Simulation summary

Crystal & Symmetry & System & Method & Remark & Result & experiment \\
\hline
Cu2MoTe4 & I-42m & - & r2SCAN & - & net spin moment 0.0 μB/atom & - \\
DyPd2Si2 & I4/mmm & - & r2SCAN & - & ratio of absorption cross-section to particle volume for a small sphere suspended in water at wavelengths of 400 to 700 nm 27 μm²/μm³; ratio of absorption cross-section to particle volume for a small sphere suspended in water at wavelengths of 700 to 1350 nm 5.8 μm²/μm³ & - \\
RbMgBiCl6 & P312 & - & HSE06+BSE & - & lowest direct exciton binding energy 1.363 eV; first bright exciton energy E_X 3.756 eV; E_onset (α = 10 μm⁻¹) 3.742 eV; reflectance R at λ = 589 nm 10.54 %; optical constant n at 589 nm 1.962 & - \\
RbPuVF6 & Imma, no. 74 & - & r2SCAN+U & - & volume per atom 17 Å³/atom & - \\
K3Cu3P2 & R-3m, no. 166 & at 300 K & r2SCAN & - & frequency below which phonons contribute 50% of κ_L in 100 nm grains 44 cm⁻¹; frequency below which phonons contribute 90% of κ_L in 100 nm grains 119 cm⁻¹ & - \\
CaCu2O4 & I41/a & Y on Ca's site, in equilibrium with the phases into which the crystal would decompose & r2SCAN with HSE06 band edges & further charges may be stable & ΔE_f(q = +1) with the Fermi energy at the VBM -1.97 eV & - \\
Mg2CoRuSb2 & Ibam & - & r2SCAN & - & Bader volume averaged over Mg sites 6.3 Å3; Bader volume averaged over Co sites 15.5 Å3; Bader volume averaged over Ru sites 21.4 Å3; Bader volume averaged over Sb sites 31.8 Å3 & - \\
Y2NiAu & Amm2, no. 38 & - & r2SCAN with spin-orbit coupling & - & Fermi-surface-averaged spin splitting in r²SCAN 118 meV & - \\
CuSeF6 & P-1, no. 2 & - & r2SCAN shifted to the HSE06 gap & - & threshold energy for direct absorption of 1 per micrometer 3.23 eV; calculated absorption onset energy minus bandgap 0.36 eV; threshold energy for direct absorption of 10 per micrometer 3.29 eV; direct optical absorption coefficient α at λ = 589 nm 0.00 per μm; ideal PCE at 0.5 μm absorber thickness (direct transitions only) 2.3 % & - \\
anti-CdI2-type dititanium oxide & - & - & r2SCAN+rVV10 & - & average DOS within approximately ±0.4 eV of the Fermi level 0.362 states/eV per atom & - \\
NaGaVO4 & I-4, no. 82 & - & r2SCAN+D3(BJ) & - & net spin moment 0.1 μB/atom & - \\
cobalt sulfate (CoSO4) & Pmn2_1, no. 31 & - & HSE06 & - & max abs(m) in Co atomic spheres 2.64 μ_B & CoSO4 (β, Pnma): ordered moment 3.84 μB (for Co, 4.2 K, neutron diffraction) \\
Hf2Zr2Ni2In5 & P2/m, no. 10 & - & r2SCAN & - & unscreened free-electron (Drude) plasma energy 2.98 eV; minimum unscreened plasma energy over polarizations 2.27 eV; ħω of the lowest plasmon 14.03 eV; absorptance averaged over the solar spectrum in the opaque limit 44 %; visible light transmittance of a 10 nm film 21 %; width of the hyperbolic region 0.00 eV & - \\
LiBaTlSb2 & I-4m2, no. 119 & - & PBEsol & - & ΔH_f -0.6 eV atom⁻¹ & - \\
ScInO3 & Pnma, no. 62 & electrons & HSE06 with spin–orbit coupling & - & Seebeck coefficient (1e+18 cm⁻³ doping, 900 K) -524 μV K⁻¹; Seebeck coefficient (1e+19 cm⁻³ doping, 900 K) -328 μV K⁻¹; Seebeck coefficient (1e+20 cm⁻³ doping, 900 K) -148 μV K⁻¹ & - \\
magnesium iodate (Mg(IO3)2) & P2_1, no. 4 & - & r2SCAN & - & pressure coefficient of the band gap dE_g/dP -48.2 meV/GPa; calculated dE_g/d ln V 1.26 eV; calculated logarithmic volume derivative of the minimum direct bandgap 0.73 eV; K 26.2 GPa & bulk modulus 22.2 GPa (powder, high-pressure XRD) \\
AgUBr6 & P-31m, no. 162 & - & r2SCAN+rVV10 & - & elastic shear modulus 5.3 GPa; Young's modulus (Y) 13.9 GPa; Poisson coefficient 0.31; volumetric mass density 5.23 g cm⁻³; K 11.6 GPa; universal elastic anisotropy (A_U) 5.4 & - \\
CaPd5Ga2 & I4/mmm, no. 139 & no spin & r2SCAN & - & ΔH_f -0.7 eV atom⁻¹ & - \\
La3MgAlS7 & P6_3, no. 173 & sulfur monovacancy, site 6c at 0.1 0.58 0.27 & r2SCAN with HSE06 band edges & - & unpaired-spin count for q = +2 0.00; unpaired-spin count for q = 0 0.00; unpaired-spin count for q = -1 1 & - \\
Ni5CuGa3 & P6_3/mcm, no. 193 & - & r2SCAN & - & Bader volume averaged over Ni sites 11.7 Å3; Bader volume averaged over Cu sites 11.2 Å3; Bader volume averaged over Ga sites 11.7 Å3 & - \\
(01-18) GaAlSi2As2 surface & P3m1, no. 156 & - & r2SCAN+rVV10 & may be polar & γ_surf 1.2 J/m2 & - \\
C10H20N4O3 & P-1 & - & r2SCAN+rVV10 & - & hole mass 19° off [011] 4.4 m0; hole eff. mass (19° from c) 8.9 m0 & - \\
CuScTe2 & C2/m & electrons & HSE06 with spin–orbit coupling & - & highest power factor normalised by the relaxation time at 300 K 16 ×10¹⁰ W/(m K² s); highest power factor normalised by the relaxation time at 600 K 46 ×10¹⁰ W/(m K² s); highest power factor normalised by the relaxation time at 900 K 73 ×10¹⁰ W/(m K² s) & - \\
Ni2MnSi & Fm-3m & - & r2SCAN & - & Ni 3d contribution to N(E_F) in states per eV per Ni atom 0.54; Mn 3d contribution to N(E_F) in states per eV per Mn atom 0.33; Si 3p contribution to N(E_F) in states per eV per Si atom 0.36 & - \\